First-principles data

## Si2SbTe2Se [Pm]
r²SCAN+rVV10 results
energy of formation: 0.0 eV/atom

## GaAlN2 [P3m1], at 9 GPa
DFT (PBEsol) results
lowest optical phonon at the zone centre (negative if imaginary): 177.9 cm⁻¹
mean lattice thermal conductivity at 300 K: 204.6 W/(m K)
lattice thermal conductivity across the c axis at 300 K: 235.7 W/(m K)
mean lattice thermal conductivity at 300 K with a single isotope of each element: 225.7 W/(m K)

## ScPdCuGe2 [I-4m2], under biaxial strain of -3.6% in the (001) plane
hybrid DFT (HSE06) results
lowest optical phonon at the zone centre (negative if imaginary): 88.79 cm⁻¹

## GdScV2O8 [I-4m2]
r²SCAN shifted to the HSE06 gap results
refractive index at 589 nm (across c): 2.10
refractive index at 589 nm (along c): 2.29

## LaY5Mg6 [Cmmm]
DFT (r2SCAN) results
elastic constant (C11): 88.3 GPa
elastic constant (C12): 0.6 GPa
elastic constant (C13): 33.8 GPa
elastic constant (C22): 81.5 GPa
elastic constant (C23): 35.9 GPa
elastic constant (C33): 54.1 GPa

## Nb3WIr2Pt6 [Pmm2]
DFT (r2SCAN) results
energy above competing phases: 41 meV/atom
states at Fermi level: 0.52 per eV per atom

## (111)-oriented Zr2Co6B surface [Fm-3m]
DFT (r2SCAN) results
work function: 4.6 eV

## rock salt lead sulfide
PET-OMat-S (machine-learned potential) results
volume: 27 Å³/atom
experiment: volume = 26.15 Å³/atom (diffraction)

## Ca5(BO3)3F [Cm]
DFT (r2SCAN) results
static permittivity: 10

## rock salt chromium nitride [Fm-3m]
hybrid DFT (HSE06) results
calculated band gap: 1.5 eV

## DyCoSi [Pnma]
DFT (r2SCAN) results
mean Bader charge (Dy): 1.44 e
mean Bader charge (Co): -0.66 e
mean Bader charge (Si): -0.78 e

## (112)-oriented BeAl2C2 surface [I-42d]
DFT (PBEsol) results
remark: may be polar
surface energy: 2.3 J/m2

## thiourea (CH4N2S) phase VI [Pnma], at 4 GPa
r²SCAN+D3(BJ) results
hole mass (harmonic mean over directions): 1.537 m_e

## thallium bismuth sulfide [R-3m]
HSE06+D3 results
calculated least direct gap: 0.74 eV
density: 7.67 g/cm³
energy above competing phases: -18 meV/atom
experiment: band gap = 0.4 eV

## lithium metaarsenate [C2/c]
G0W0@r²SCAN results
complexity factor of the holes by G0W0: 2.3
hole mass by G0W0, in the lightest direction: 4.10 mₑ
hole mass by G0W0, in the heaviest direction: 17.14 mₑ
assured complexity factor of the holes by G0W0: 2.3
assured density-of-states mass of the holes by G0W0: 9.13 mₑ

## Tl4Nb2S11 [P-1]
revPBE results
remark: it relaxed far from the starting structure
calculated least direct gap: 1.40 eV